Computed values

* NbSTe (Cm): rVV10 cell volume per atom 24.4 Å³ per atom
* Mg2Ir2Ga (P4/mbm): DFT-r2SCAN cell volume per atom 16.8 Å³ per atom
* Cu₂MgGeSe₄ (I4̄2m): DFT (LDA) cell volume per atom 21.7 Å³ per atom
* Sn₂Ca₃S₇ (Ima2): r2SCAN+rVV10 cell volume per atom 26.3 Å³ per atom
* TlIn3H4S4 (P1): HSE06+D3(BJ) cell volume per atom 21.5 Å³ per atom
* TaLiSeS (P6₃mc): DFT-r2SCAN cell volume per atom 16.8 Å³ per atom
* Mg2SnSiP4 (I-4): PET-OMat-S (machine-learned potential) cell volume per atom 23.3 Å³ per atom
* InN (indium(III) nitride) (Pbam): DFT-r2SCAN cell volume per atom 15.9 Å³ per atom [experimental value: InN (P63mc): volume = 15.39 Å³/atom (diffraction)]